[DFT-r2SCAN] Hf2Rh5PtB (I4mm, No. 107): net moment = 0.0 μB/atom
[DFT-r2SCAN] La2PdAu3Sn2 (P3m1, No. 156): bulk modulus = 88 GPa
[DFT-PBEsol] TaW2Nb2 (I4/mmm, No. 139): lowest optical phonon at the zone centre (negative if imaginary) = 90.51 cm⁻¹, resistivity from phonons at 300 K (in the basal plane) = 7.646 μΩ cm, resistivity from phonons at 300 K (along c) = 10.59 μΩ cm, electron-phonon coupling constant λ = 0.499, electrons' mean free path at 300 K = 8.823 nm
[HSE06+D3] WMoS2Te2 (P2/m, No. 10), sheet, 1-layer-thick film (remark: doubtful): surface ionization energy = 4.8 eV
[HSE06 + SOC] β-Y2Si2O7 (C2/m), holes: Seebeck coefficient at 600 K (doping 1e+18 per cm³) = 787 μV/K, Seebeck coefficient at 600 K (doping 1e+19 per cm³) = 589 μV/K, Seebeck coefficient at 600 K (doping 1e+20 per cm³) = 392 μV/K, Seebeck coefficient at 600 K (doping 1e+21 per cm³) = 203 μV/K
[DFT-r2SCAN] K3Eu(PO4)2 (P21/m, No. 11): elastic constant (C46) = 0.6 GPa
[DFT-HSE06] K4CuSb3 (P-1, No. 2): theoretical band gap = 1.2 eV
[r2SCAN+U+rVV10 shifted to the HSE06 gap] SrPbMnBr6 (P-31c): refractive index at long wavelengths = 1.98, electronic permittivity = 3.93, refractive index at 589 nm = 2.05, birefringence at long wavelengths = 0.033, birefringence at 589 nm = 0.035, Abbe number = 19
[DFT-r2SCAN] γ-Ni2SiO4, +1% isotropic strain within the (001) plane: hole mass (harmonic mean over directions) = 1.351 m_e, largest spin moment on one atom = 1.666 μB, energy relative to the unstrained cell = 2.119 meV/atom, mean in-plane stress, positive in tension = 3.881 GPa; vs lab value: unstrained Ni2SiO4 (Pnma): ordered moment 2.08 μB (for Ni, 2 K, neutron powder diffraction)
[DFT-r2SCAN] Y3GaSi3 (Imm2, No. 44): plasma energy = 3.2 eV, root mean square Fermi speed = 0.49 ×10⁶ m/s, coupling weighted logarithmic mean phonon energy = 20 meV, coupling weighted root mean square phonon energy = 25 meV, lambda times mean square phonon energy = 160 meV², phonon energy below which half of lambda lies = 19 meV
[r2SCAN+rVV10] Tl3Sc3US8 (R-3m, No. 166): hole mass (in the ab plane) = 8.2 m_e, hole mass (along c) = 11 m_e
[r2SCAN + SOC] Y3Ag3TiS8 (R-3m) (remark: The undoped crystal's own electrons and holes change the coefficient by 10 μV/K or more up to 10¹⁹ per cm³ at 900 K, and the second set's often at heavier doping and lower temperature too. Those values hang on the gap, and on giving electrons and holes the same relaxation time. r2SCAN usually makes a gap too narrow. HSE06 gives these bands a gap of 1.70 eV): undoped conductivity over relaxation time (600 K) = 0.0045 ×10¹⁸ per Ω m s, undoped conductivity over relaxation time (900 K) = 0.13 ×10¹⁸ per Ω m s
[Boltzmann equation in r2SCAN] Sr3Ga4O9 (P-1): share of the lattice thermal conductivity that is tunnelling between modes at 300 K by the Boltzmann equation in r2SCAN = 21.33 %, ratio of the best direction's lattice thermal conductivity to the worst's at 300 K by the Boltzmann equation in r2SCAN = 1.40, lattice thermal conductivity in its worst direction at 300 K by the Boltzmann equation in r2SCAN = 1.75 W/(m K), mean width of the phonons, as a share of their frequency, at 300 K by the Boltzmann equation in r2SCAN = 2.65 %, mean lattice thermal conductivity at 300 K by the Boltzmann equation in r2SCAN = 2.12 W/(m K)
[r2SCAN+rVV10] C9H15BN8 (P-1, No. 2): volume = 9 Å³/atom
[DFT-r2SCAN] K2TaH7 (C2/c, No. 15): mean electron mass = 1.50 m_e
[DFT-r2SCAN] Eu5(BO3)3Cl (C2221): bulk modulus = 83 GPa
[r2SCAN+rVV10] Fr2PdP (Amm2): states at the Fermi level per eV per atom of its element (Pd 4d) = 0.43, states at the Fermi level per eV per atom of its element (P 3p) = 0.78
[DFT-r2SCAN] LiGdCl4 (I41/a, No. 88): electrons per atom (filled shells, Gd 5d) = 1.6, electrons per atom (filled shells, Gd 4f) = 7.1, band centre from the valence band top (filled shells, Gd 4f) = -3.59 eV, electrons per atom (filled shells, Cl 3p) = 5.5, band centre from the valence band top (filled shells, Cl 3p) = -1.48 eV
[r2SCAN+rVV10] Bi3InSe6 (P21/m, No. 11): energy above hull = 17 meV/atom, cohesive energy = 3.13 eV/atom, density = 7.10 g/cm³, formation energy with spin-orbit coupling = -0.406 eV/atom
[r2SCAN + SOC] HgCdTe2 (Pmn21), holes (remark: The undoped crystal's own electrons and holes change the coefficient by 10 μV/K or more up to 10¹⁸ per cm³ at 300 K, up to 10¹⁹ at 600 K and up to 10²⁰ at 900 K, and the second set's often at heavier doping and lower temperature too. Those values, of which some even have their sign reversed, hang on the gap, and on giving electrons and holes the same relaxation time. r2SCAN usually makes a gap too narrow. HSE06 gives these bands a gap of 0.45 eV): Seebeck coefficient at 600 K (doping 1e+18 per cm³) = -85 μV/K, Seebeck coefficient at 600 K (doping 1e+19 per cm³) = 232 μV/K, Seebeck coefficient at 600 K (doping 1e+20 per cm³) = 171 μV/K, Seebeck coefficient at 600 K (doping 1e+21 per cm³) = 52 μV/K
[DFT-r2SCAN] GaAlNP (R3m, No. 160): lattice constant a = 3.490 Å, lattice constant c = 34.85 Å, density = 3.840 g/cm³, mean distance to the nearest neighbour = 2.048 Å
[DFT-r2SCAN] Ta3NbC4 (Cmmm, No. 65): elastic constant (C44) = 190 GPa, elastic constant (C55) = 300 GPa, elastic constant (C66) = 190 GPa
[DFT-r2SCAN] Lu2SiO5 (P21/c, No. 14), copper atom occupying a silicon lattice site (Cu_Si), 1 out of 4: net spin moment of the cell = 3 μB, largest spin moment on one atom = 1.046 μB
[HSE06 + SOC] AgAs2 (P21/c, No. 14), electrons: highest power factor over relaxation time (with a coefficient of at least 100 microvolt per K, 300 K) = 20 ×10¹⁰ W/(m K² s)
[DFT-r2SCAN] LaPd2ZnAl (I-4m2, No. 119): volume = 20 Å³/atom
[r2SCAN+rVV10] C17H16ClN3O2 (P-1, No. 2): mean electron mass = 8.40 m_e
[DFT-r2SCAN] Ti2AlSi3(115) (Amm2, No. 38): surface energy = 1.8 J/m2
[r2SCAN+U] Ni2VO3(PO4) (Cm, No. 8): bulk modulus = 136 GPa
[r2SCAN+U] MgMnSi2O6 (C2/c), (001) surface, ending in O over O and SiO: moment within spheres of topmost atoms (Mn) = 4.14 μB
[DFT-r2SCAN] Ca2MnPt3 (R-3m, No. 166): largest spin moment within a sphere = 3.93 μB
[LDA+SOC] Sr6IrO (P-31m, No. 162), uniaxially strained by +1.6% along [0001]: volume = 37 Å³/atom
[DFT-r2SCAN] Zr4Sb2AsP (P-3m1, No. 164): states at Fermi level with spin-orbit coupling = 0.26 per eV per atom